First-principles data

Calculations on AuNi4Sc [F-43m] with PET-OMat, by thermodynamic integration yield a melting point predicted by a universal machine-learning interatomic potential of 1391 K, a latent heat of fusion (universal MLIP) of 137.4 kJ/mol and a ΔV_fus/V from a universal MLIP of 6.7 %. With r2SCAN+rVV10, we obtain for BiRb3Se8U3 [R-3m] an energy above hull (E_hull) of 7 meV atom⁻¹, a cohesive energy Ec of 4.41 eV per atom, an electronic DOS g(EF) of 0.23 per eV per atom, an unrenormalized Sommerfeld coefficient γ0 of 8.2 mJ/(mol K²), a density ρ of 6.02 g/cc and a formation enthalpy with spin-orbit coupling of -1.402 eV per atom. Calculations on Pt6SnTa [P4/mmm] with r2SCAN meta-GGA yield an energy above hull (E_hull) of 29 meV atom⁻¹, a cohesive energy Ec of 6.22 eV per atom, an electronic DOS g(EF) of 0.47 per eV per atom, an unrenormalized Sommerfeld coefficient γ0 of 8.88 mJ/(mol K²), a density ρ of 19.03 g/cc and a formation enthalpy with spin-orbit coupling of -0.525 eV per atom. With PBEsol+DMFT, we obtain for As2Nb [C2/m] a γ of 0.549 mJ/(mol K²). In the lab, it shows a Sommerfeld coefficient of 0.45 mJ/(mol K²) (from the specific heat, on a single crystal). Calculations on inverse perovskite InNTi3 with DFT (PBEsol) (remark: doubtful: differences from other cells or methods may come from unequal k-meshes, smearings or other settings) yield an average linear thermal expansion coefficient at room temperature of 8.041 10⁻⁶/K, a macroscopic Grüneisen parameter at room temperature of 1.635, an isobaric heat capacity at room temperature of 107.45 J/(mol K) and a S_298.15 of 125.55 J/(mol K). Calculations on Ba2AuAl7 [P-4m2] with r2SCAN meta-GGA yield an energy above hull (E_hull) of 35 meV atom⁻¹, a cohesive energy Ec of 3.62 eV per atom, an electronic DOS g(EF) of 0.36 per eV per atom, an unrenormalized Sommerfeld coefficient γ0 of 8.5 mJ/(mol K²), a density ρ of 4.71 g/cc and a formation enthalpy with spin-orbit coupling of -0.363 eV per atom. With r2SCAN+rVV10, we obtain for amorphous Al73Si22Ba5 oxide (remark: a learned potential made the glass) a vibrational entropy at 300 K of 1.72 k_B per atom and an energy of zero-point motion of 92.5 meV atom⁻¹. Calculations on Mg4SrZn [Pmma] with r2SCAN meta-GGA yield an energy above hull (E_hull) of 9 meV atom⁻¹, a cohesive energy Ec of 1.79 eV per atom, an electronic DOS g(EF) of 0.45 per eV per atom, an unrenormalized Sommerfeld coefficient γ0 of 6.30 mJ/(mol K²) and a density ρ of 2.71 g/cc. With r2SCAN meta-GGA, we obtain for CuPSr [P63/mmc] a vibrational entropy S_vib at T = 50 K of 8.7 J/(mol K), a vibrational entropy S_vib at T = 100 K of 32.4 J/(mol K), a vibrational entropy S_vib at T = 200 K of 72.3 J/(mol K), a vibrational entropy S_vib at T = 298 K of 99.6 J/(mol K), a vibrational entropy S_vib at T = 600 K of 150.0 J/(mol K) and a vibrational entropy S_vib at T = 1000 K of 187.8 J/(mol K). Calculations on Ag5Pd6Zn [P4/mmm] with r2SCAN, harmonic, at constant volume yield a harmonic heat capacity at 298 K by r2SCAN of 288 J/(mol K). With PBEsol+DMFT, we obtain for Co2Cu7Sn3 [Imm2] a γ of 22.58 mJ/(mol K²). With r2SCAN meta-GGA, we obtain for MgTi2Ir2CuAl2 [P-4m2] an energy above hull (E_hull) of 43 meV atom⁻¹, a cohesive energy Ec of 5.26 eV per atom, an electronic DOS g(EF) of 0.51 per eV per atom, an unrenormalized Sommerfeld coefficient γ0 of 9.68 mJ/(mol K²), a density ρ of 8.92 g/cc and a formation enthalpy with spin-orbit coupling of -0.706 eV per atom.